Simulation summary

- Si2ON2 (space group Cmc21): r2SCAN+rVV10 isotropic shear modulus 101 GPa, isotropic Young's modulus 239 GPa, isotropic Poisson's ratio 0.185, elastic constant C11 310 GPa, elastic constant C12 67.4 GPa, elastic constant C13 45.4 GPa [observed: shear modulus = 100 GPa (ceramic, 99.6% dense), Young's modulus = 222 GPa (ceramic, hot pressed with 5 wt% MgO, 99% dense), Poisson's ratio = 0.2 (ceramic, extrapolated to zero porosity, MgO additive, ultrasonic phase comparison)]
- cubic bismuth silicon oxide (space group I23, no. 197): optB86b-vdW isotropic shear modulus 34.3 GPa, isotropic Young's modulus 87.2 GPa, isotropic Poisson's ratio 0.271, elastic constant C11 129 GPa, elastic constant C12 30.8 GPa, elastic constant C13 30.8 GPa [observed: shear modulus = 33 GPa, Young's modulus = 84 GPa, Poisson's ratio = 0.28, C11 = 129.8 GPa, C12 = 28 GPa (295 K)]